Computed values

cubic intermetallic CeSn$_3$ (Pm-3m) by rev-vdW-DF2 → mean atomic volume 26 Å^3/atom [experiment: volume 26.14 Å³/atom (diffraction)]
trigonal AlAgSeS (P3m1) by HSE06 hybrid DFT → calculated min. direct gap 1.953 eV
orthorhombic LaRh(010)/tetragonal SnO$_2$(110) stack by r²SCAN+rVV10 → minimum interfacial distance 2.29 Å, interfacial dipole shift -3.15 eV
orthorhombic intermetallic Ca$_2$Pd$_3$ (Immm) by r2SCAN meta-GGA → interband ε$_2$ at 0.5 eV 59, interband ε$_2$ at 0.75 eV 27, interband ε$_2$ at 1 eV 20, interband ε$_2$ at 1.25 eV 14, interband ε$_2$ at 1.5 eV 13, interband ε$_2$ at 2 eV 12
monoclinic barium dicarbide (BaC$_2$) (C2/m) by PET-OMAD-S (machine-learned potential) (remark: without LO-TO splitting) → highest-frequency Γ mode without LO–TO splitting 1845 cm^-1 [experiment: BaC2 (I4/mmm): highest zone-centre phonon 1833 cm⁻¹ (Raman)]
KMnNpO6 (P312) by r²SCAN+U → local magnetic moment on Mn 2.57 μ_B, local magnetic moment on Np 0.11 μ_B
tetragonal scandium platinum boride ScPt$_5$B (P4/mmm) by r2SCAN meta-GGA → density of electronic states at ε$_F$ 0.47 per eV per atom
trigonal ZrTiMo$_2$Mg$_2$C$_2$ (P3m1), 2/2 superlattice by HSE12 → calculated bandgap energy 0.0 eV